Computed values

r2SCAN run on Mg3GaN [Pm-3m] finished: states at the Fermi level per eV per atom of its element (Ga 4s) = 0.041, states at the Fermi level per eV per atom of its element (Ga 4p) = 0.88, states at the Fermi level per eV per atom of its element (N 2p) = 0.25
r2SCAN+rVV10 run on BiSe2 [C2/m] finished: elastic constant (C44) = 3.5 GPa, elastic constant (C55) = 12.7 GPa, elastic constant (C66) = 20.9 GPa, elastic constant (C15) = 3.3 GPa, elastic constant (C25) = -4.5 GPa, elastic constant (C35) = 6.8 GPa
r2SCAN run on TaNb2C2 [R-3m] finished: interband ε2 (0.5 eV) = 57, interband ε2 (0.75 eV) = 41, interband ε2 (1 eV) = 33, interband ε2 (1.25 eV) = 29, interband ε2 (1.5 eV) = 27, interband ε2 (2 eV) = 20
r2SCAN+rVV10 run on SiH2Se [Pnna] finished: electron effective mass = 0.74 m_e
r2SCAN+rVV10 shifted to the HSE06 gap run on Pb9O4Br10 [P4/n] finished: refractive index at 589 nm (across c) = 2.45, refractive index at 589 nm (along c) = 2.37
HSE06 run on Ba2CaUO6 [P21/c] finished: calculated least direct gap = 4.15 eV, calculated band gap with spin-orbit coupling = 3.81 eV, calculated least direct gap with spin-orbit coupling = 3.82 eV
r2SCAN+rVV10 run on C26H28CoN4O12 [P-1] finished: elastic constant (C11) = 31.5 GPa, elastic constant (C12) = 26.8 GPa, elastic constant (C13) = 13.5 GPa, elastic constant (C22) = 34.3 GPa, elastic constant (C23) = 17.4 GPa, elastic constant (C33) = 43.6 GPa
r2SCAN run on Ca2Ir2Pt [Immm] finished: volume = 20.7 Å³/atom
r2SCAN run on PdCu4Au5 [P4/mmm] finished: electrons per atom (filled shells, Pd 4d) = 9.5, band centre from the Fermi level (filled shells, Pd 4d) = -2.15 eV, electrons per atom (filled shells, Cu 3d) = 9.8, band centre from the Fermi level (filled shells, Cu 3d) = -2.50 eV, electrons per atom (filled shells, Au 5d) = 9.8, band centre from the Fermi level (filled shells, Au 5d) = -4.66 eV
r2SCAN shifted to the HSE06 gap run on YbHCl [P4/nmm] finished: refractive index at long wavelengths = 2.13, electronic permittivity = 4.56, refractive index at 589 nm = 2.27, birefringence at long wavelengths = 0.068, birefringence at 589 nm = 0.110, onset of direct absorption at 1 per μm = 2.63 eV
r2SCAN with spin–orbit coupling run on orthorhombic CaZrO3 [Pnma], holes finished: highest power factor over relaxation time (300 K) = 16 ×10¹⁰ W/(m K² s), highest power factor over relaxation time (600 K) = 28 ×10¹⁰ W/(m K² s), highest power factor over relaxation time (900 K) = 31 ×10¹⁰ W/(m K² s)
r2SCAN+rVV10 run on InBiSe [P21/m] finished: volume = 32.9 Å³/atom
PBEsol run on Zr2BeSi2As2(001) [P-4m2] finished: surface energy = 1.39 J/m2
r2SCAN+rVV10 run on Rb2Cu2PaSe4 [C2/m] finished: energy above hull = 0.0 meV/atom, cohesive energy = 4.26 eV/atom, density = 5.97 g/cm³, formation energy with spin-orbit coupling = -1.190 eV/atom
PBEsol run on FePt3Ni3(11-20) [R3m], 4.0 Å film finished: density of states within about 0.2 eV of the Fermi level = 1.455 states/eV per atom, spin polarisation near the Fermi level = -61.46 %, largest spin moment on one atom = 2.994 μB
HISS run on NpB2C [R-3m] finished: magnetic moment = 0.84 μB/atom
r2SCAN run on Sc3HfTi2P6 [C2/m] finished: calculated band gap = 0.00 eV
HSE06 run on β-tridymite SiO2, +0.75% shear strain between [11-20] and [0001] finished: calculated smallest direct gap = 7.186 eV, energy relative to the unstrained cell = 0.149 meV/atom, shear stress = 0.370 GPa [observed: unstrained SiO2 (P42/mnm): optical gap = 8.75 eV (single crystal, 290 K, optical absorption threshold)]
r2SCAN run on Sr3Ga8 [Immm] finished: permittivity at 633 nm (ε1) = 0.74, permittivity at 633 nm (ε2) = 23
r2SCAN with spin–orbit coupling run on Fe [R-3m] finished: spin magnetisation = 2.66 T [observed: Fe (Im-3m): saturation magnetisation = 2.15 T (0.01% C)]
PBEsol run on ZrSiC2 [P63mc] finished: bulk modulus = 166 GPa
r2SCAN run on Sr3Zn2P4 [C2/m] finished: rms displacement at 298 K (Sr, a) = 0.097 Å, rms displacement at 298 K (Sr, b) = 0.094 Å, rms displacement at 298 K (Sr, c) = 0.099 Å, rms displacement at 298 K (Zn, a) = 0.098 Å, rms displacement at 298 K (Zn, b) = 0.098 Å, rms displacement at 298 K (Zn, c) = 0.099 Å
PBEsol run on ZrRuSn [P-62m] finished: density = 9.393 g/cm³, mean distance to the nearest neighbour = 2.766 Å, lattice constant a = 7.580 Å, lattice constant c = 3.315 Å, mean distance from the Sn site to its 4 nearest neighbours = 2.722 Å
r2SCAN with spin–orbit coupling run on ordered PtSe0.5S0.5 [P-4m2], n-type carriers (remark: The undoped crystal's own electrons and holes change the coefficient by 10 μV/K or more up to 10¹⁹ per cm³ at 600 K and up to 10¹⁹ at 900 K, and the second set's often at heavier doping and lower temperature too. Those values hang on the gap, and on giving electrons and holes the same relaxation time. r2SCAN usually makes a gap too narrow. HSE06 gives these bands a gap of 1.38 eV) finished: Seebeck coefficient at 300 K (doping 1e+18 per cm³) = -489 μV/K, Seebeck coefficient at 300 K (doping 1e+19 per cm³) = -293 μV/K, Seebeck coefficient at 300 K (doping 1e+20 per cm³) = -117 μV/K, Seebeck coefficient at 300 K (doping 1e+21 per cm³) = -45 μV/K
r2SCAN run on Na2LiRhH6 [P-3m1] finished: hole mass (in the ab plane) = 6.5 m_e, hole mass (along c) = 5.7 m_e
r2SCANh run on RbPt2S3 [R-3m] finished: calculated band gap = 2.12 eV
HSE06 with spin-orbit coupling run on defect chalcopyrite HgGa2Se4 [I-4], on the r2SCAN+rVV10 structure finished: calculated band gap = 1.75 eV [observed: band gap = 1.95 eV (defect chalcopyrite, 298 K)]
MACE-MPA-0 (machine-learned potential) run on HfZr3C [Pm-3m] finished: shear modulus (Hill average) = 51.75 GPa, Young's modulus (Hill average) = 135.4 GPa, elastic constant C11 = 167.0 GPa, elastic constant C12 = 92.78 GPa, elastic constant C44 = 64.69 GPa, Poisson's ratio (Hill average) = 0.308
r2SCAN with spin–orbit coupling run on MgZrN2 [R-3m] finished: undoped Seebeck coefficient (900 K) = -391 μV/K
r2SCAN+D4 run on In3Al2P5 [I-4m2] finished: hole mass (harmonic mean over directions) = 0.275 m_e
r2SCAN shifted to the HSE06 gap run on NaCaHCl2 [P4/nmm] finished: refractive index at long wavelengths = 1.73, electronic permittivity = 2.98, refractive index at 589 nm = 1.75, birefringence at long wavelengths = 0.010, birefringence at 589 nm = 0.009, Abbe number = 37
r2SCAN run on Mg2IrGe2 [P4/mbm] finished: formation energy = -0.40 eV/atom